Simulation summary

formula & space group & experiment & method & remark & result \\
\hline
tetragonal Fe$_2$SrBaO$_6$ & P4/mmm & - & r2SCAN & the magnetic order is undecided & maximum local magnetic moment 3.23 Bohr magnetons; magnetic polarization J 0.79 T; magnitude of the spin polarisation of the Fermi-level density of states 54 %; energy of the lowest non-ferromagnetic order relative to the ferromagnetic state 3 meV per magnetic atom \\
B2 AgSc & - & volume = 19.86 Å³/atom (diffraction) & r2SCAN & - & average volume per atom 19.9 Å³ per atom \\
tetragonal Rh$_2$SrSb$_2$ & I4/mmm & - & PBEsol & - & average volume per atom 22.3 Å³ per atom \\
cubic Ir$_4$Ca$_3$Si$_4$ & I$\bar{4}$3m & - & r2SCAN & - & heat of formation -0.97 eV atom⁻¹ \\